DFT results

We ran r²SCAN+rVV10 on monoclinic LuCI (C2/m) and found that its density is 7.57 g/cm³, its energy above competing phases is 2 meV/atom, its cohesive energy is 5.56 eV/atom and its states at Fermi level is 0.32 per eV per atom.
We ran r²SCAN, of the electrons alone, at long wavelengths on rhombohedral Sr2AsI (R-3m) and found that its birefringence is 0.098 and its refractive index is 2.313.
We ran r2SCAN meta-GGA on monoclinic GaBr2O4(ClO2) (P2_1) and found that its volume is 17.6 Å³ per atom.
We ran GGA-PBEsol on AuCu3-type YSn3 (Pm-3m) and found that its density is 7.374 g/cm³, its mean distance to the nearest neighbour is 3.284 Å, its lattice constant a is 4.645 Å and its mean distance from the Sn site to its 12 nearest neighbours is 3.284 Å. Experimentally, it has a = 4.667 Å (experimental value quoted from Kawashima et al.).
When cubic TiWCuAl (F-43m) is calculated with r2SCAN meta-GGA, the volume is 14.6 Å³ per atom.
When a sheet of 3R-tantalum(IV) sulfide (R3m) (2-layer) is calculated with DFT-LDA, the cleavage energy is 0.25 J/m².
We ran r2SCAN meta-GGA on hexagonal Mo2AsP (P-6m2) and found that its resistivity at 300 K is 13.5 μΩ cm.
When zinc-blende ZnS (+1.5% isotropic strain within the (001) plane) is calculated with GGA-PBE, the calculated smallest direct gap is 1.907 eV. In experiments on ZnS (sphalerite, F-43m), the band gap is 3.8 eV (p-type).
We ran r²SCAN+rVV10 on tetragonal zinc dichloride (I-42d) and found that its lowest optical vibration at Γ is 82 cm⁻¹, its highest vibration at Γ, with the longitudinal shift is 327 cm⁻¹ and its mean frequency of the polar vibrations is 124 cm⁻¹.
When NiCuAl (P3m1) is calculated with PET-OMat-S (machine-learned potential), the lowest optical phonon at the zone centre (negative if imaginary) is 109.4 cm⁻¹.
When α-Ga2O3 (R-3c) is calculated with r²SCAN+rVV10, the density is 6.50 g/cm³, the energy above competing phases is 7 meV/atom and the cohesive energy is 5.06 eV/atom. Measurements on Ga2O3 (R-3c) find a density of 6.4666 g/cm³ (α, corundum). Measurements on Ga2O3 (C2/m) find a cohesive energy of 4.94 eV per atom (heats of formation).
When trigonal MgBrI (P3m1) (uniaxial strain ε = -0.8% along [11-20]) is calculated with DFT-LDA, the volume is 28.4 Å³ per atom.
When monoclinic trivanadium pentoxide (P2/c) is calculated with HSE06 hybrid DFT, the calculated least direct gap is 2.06 eV and the density is 4.73 g/cm³. As measured, it has an optical gap of 0.62 eV (298 K) and a density of 4.72 g/cm³ (low-temperature phase, 298 K, calculated from X-ray cell).
We ran r²SCAN+D4 on orthorhombic GeSiAsH (Pnma) and found that its energy of formation is 0.00 eV per atom.
We ran r²SCAN+rVV10 on tetragonal Ca2GaH2 (I4/mmm) and found that its density is 2.84 g/cm³, its energy above competing phases is 99 meV/atom, its cohesive energy is 2.97 eV/atom and its states at Fermi level is 0.21 per eV per atom.
When the (102) surface of BeGa2Te4 (I-4) (against: TiO2) is calculated with HSE06, with the vacuum from r²SCAN+rVV10, the surface ionisation energy by HSE06 is 5.58 eV and the surface electron affinity by HSE06 is 4.00 eV.